First-principles data

Within TASK, GaInN2 in No. 115 is found to have a calculated minimum direct band gap of 1.151 eV. Experiment gives In0.5Ga0.5N (alloy, wurtzite, P63mc) a band gap of 1.75 eV (film, 295 K, optical absorption). hexagonal NiO3Sr (under uniaxial strain of -1.5% in the [1-100] direction) was studied in MS1, where its calculated minimum direct band gap equals 2.229 eV. Within GW (G0W0@r2SCAN), C3Si2 in No. 12 is found to have a calculated minimum direct band gap of 2.320 eV. BeSe2 in No. 58 (under 2 GPa) was studied in HSE06 hybrid DFT, where its calculated minimum direct band gap equals 1.288 eV. Within HSE06@PBE, Hg3Bi2S2Cl8 in C2/m is found to have a calculated minimum direct band gap of 4.124 eV. Experiment gives it a band gap of 3.26 eV (optical measurement). CH4N2Se in No. 113 (+3% (001) biaxial strain, out-of-plane dimension fixed) was studied in r2SCAN+D4, where its calculated minimum direct band gap equals 4.000 eV. Within HSE06 hybrid DFT, wurtzite MgTe in P63mc (+0.75% biaxial strain in the (0001) plane) is found to have a calculated minimum direct band gap of 3.213 eV, a strain energy Es of 0.745 meV per atom and a mean in-plane stress (negative in compression) of 0.491 GPa. Experiment gives unstrained MgTe (β, wurtzite, P63mc) a band gap of 3.49 eV (direct). MoS4W in No. 187 was studied in TASK, where its calculated minimum direct band gap equals 1.682 eV. Experiment gives MoS4W (alloy, P63/mmc) a smallest direct gap of 1.85 eV (photoluminescence). Mg2STe in No. 160 was studied in DD-r2SCANH, where its calculated minimum direct band gap equals 3.047 eV. AlGaSe2Te in No. 160 was studied in r2SCAN+D3(BJ), where its calculated minimum direct band gap equals 0.399 eV. BrHILa in No. 164 was studied in GW (G0W0@HSE06), where its calculated minimum direct band gap equals 5.415 eV. GaLi5O4 in No. 10 was studied in r2SCAN meta-GGA, where its calculated minimum direct band gap equals 4.677 eV.